| Crystal | Symmetry | Case | Method | Remark | Result |
|---|---|---|---|---|---|
| ZrTaNb₁₄ | Cmmm, #65 | - | DFT-r2SCAN | - | unscreened intraband plasma energy 6.71 eV; minimum principal-axis bare plasma energy ħω_p,min 6.00 eV; lowest plasmon energy ħω_pl 10.45 eV; plasmonic figure of merit −ε′/ε″ at 633 nm 0.24; opaque-surface solar absorptance α_sol 30 %; daylight transmittance of a 10 nm film 25 % |
| AgPS | Pnma, #62 | - | DFT-PBEsol | - | ΔHf -0.12 eV atom⁻¹ |
| magnesium germanium nitride | Cm, #8 | vacant magnesium site (Va_Mg), 2a position, fractional coordinates 0.25, 0, 0.75, equilibrated with the crystal's decomposition phases | r²SCAN with HSE06 band edges | further charges may be stable | formation energy E_f of the defect with charge +2 for a Fermi level at the top of the valence band 5.06 eV; formation energy E_f of the defect with charge +1 for a Fermi level at the top of the valence band 5.51 eV; formation energy E_f of the defect with charge 0 for a Fermi level at the top of the valence band 5.48 eV; formation energy E_f of the defect with charge -1 for a Fermi level at the top of the valence band 6.33 eV; formation energy E_f of the defect with charge -2 for a Fermi level at the top of the valence band 8.15 eV |
| KAgVBr₆ | C2, #5 | - | r²SCAN+U+rVV10 | - | density of states effective mass for electrons 9.4 m_e; electron effective density of states (Nc) at 300 K 7.2e+20 per cm³; CB1–CB2 separation within the CBM spin channel 0.75 eV; valence-band hole effective mass 4.1 m_e; density-of-states mass md* for holes 4.1 m_e; valence-band effective DOS at 300 K 2.1e+20 per cm³ |
| Ba2AlSbSe5 | Cmc21 | Se vacancy, site 4a at 0 0.29 0.01 | r²SCAN+rVV10 with HSE06 band edges | further charges may be stable | E_ZPL (electron capture, initial charge +1) 0.99 eV; relaxation energy for electron capture in charge state +1 0.58 eV; average phonon energy for electron capture in charge state +1 16 meV; lower bound on the Huang–Rhys factor S for electron capture in charge state +1 36.2; classical electron capture barrier for charge state +1 0.07 eV; PL band maximum ħω_max for radiative capture of a CBM electron in charge state +1 0.41 eV |
| Y2Pd9Ag | P4/mmm | - | DFT-r2SCAN | - | g(EF) 0.80 per eV per atom |
| Zr2NbGe | P4/mmm | - | DFT-r2SCAN | - | atomic volume 19.4 Å^3/atom |
| glassy Al₀.₅₃Mg₀.₄₇O₁.₁₄N₀.₀₉ | - | - | r²SCAN+rVV10 | a learned potential made the glass | volumetric mass density 2.98 g/cm³ |
| Nb₂W₅ | R3̄m, #166 | - | SevenNet-0 (machine-learned potential) | - | elastic stiffness c44 39.11 GPa; VRH Poisson's ratio 0.420; polycrystalline longitudinal sound velocity 4.660 km/s; speed of sound (shear waves, polycrystal) 1.727 km/s; elastic Debye temperature θD 228.2 K |
| Rb₂TlGaSn₄ | Cc, #9 | - | DFT-r2SCAN | - | crystal density 5.87 g/cm³; energy relative to competing phases 45 meV per atom; cohesion energy 2.62 eV atom⁻¹ |
| TaRu₃ | Pm3̄m, #221 | - | DFT-PBEsol | - | net magnetic moment μ 0.00 μB per atom |
| Ba₂LaPd | P4/nmm, #129 | - | DFT-r2SCAN | - | ΔHf -0.38 eV atom⁻¹ |
| Mo₅Ge₃ | P6₃/mcm, #193 | - | revPBE+D3 | - | ΔHf -0.11 eV atom⁻¹ |
| V₉Mo | C2/m, #12 | - | DFT-HSE06 | - | atomic volume 13.3 Å^3/atom |
| Y₃PtAg₂In₃ | P6̄2m, #189 | - | DFT-r2SCAN | - | calculated electronic band gap 0.00 eV |
| NbWCuAl₃ | R3m, #160 | - | DFT-r2SCAN | - | atomic volume 14.4 Å^3/atom |
| Ba₂UPuO₆ | I4/m, #87 | - | r²SCAN+U | One compound that might be among its lowest competing phases, Ba17U11O42 (from the Materials Project, space group P-1, with 70 atoms in its primitive cell), went uncalculated, so the energy above the hull may be too low | energy above the ground-state hull 0.0 meV per atom |
| Ti₈C₃N₂ | R3̄m, #166 | - | DFT-r2SCAN | - | atomic volume 11.9 Å^3/atom |
| RbNpIrO₆ | Imma, #74 | - | DFT-r2SCAN | - | distance between the nearest iridium and oxygen atoms 1.86 angstrom; distance between the nearest neptunium and oxygen atoms 2.04 angstrom; distance between the nearest rubidium and oxygen atoms 3.23 angstrom |
| Ag₂HgZn₂ | I4/mmm, #139 | - | G0W0@r²SCAN | - | G0W0 electron lifetime at 2 eV 18.5 fs; electron inelastic mean free path λ at 2 eV in the G0W0 approximation 23.5 nm; electron inelastic mean free path λ at 5 eV in the G0W0 approximation 4.8 nm; quasihole lifetime at 2 eV from one-shot GW 17.3 fs; inelastic mean free path (IMFP) of 2 eV holes from G₀W₀ 18.4 nm |
| Cu₂CdSnSe₃Te | Cm, #8 | -1% equibiaxial strain in (010) | DFT-PBEsol | - | atomic volume 25.0 Å^3/atom |
| CsNaYCl₅ | C2/c, #15 | - | r²SCAN+rVV10 | - | calculated electronic band gap 5.29 eV |
| C6H16Cl6HfN2S2 | P21/c | - | DFT-HSE06 | - | calculated direct band gap 4.98 eV; calculated fundamental gap including spin–orbit effects 4.98 eV; calculated smallest same-k valence-to-conduction gap with SOC 4.98 eV |
| Ba₄SeS₃ | Cmmm, #65 | barium self-interstitial (Baᵢ) | r²SCAN+rVV10 with HSE06 band edges | further charges may be stable | (+2/+1) level relative to the valence band maximum 2.68 eV; (+2/+1) level's depth below the conduction band minimum 0.31 eV; (+1/0) level relative to the valence band maximum 2.90 eV; donor ionization energy (+1/0) 0.10 eV |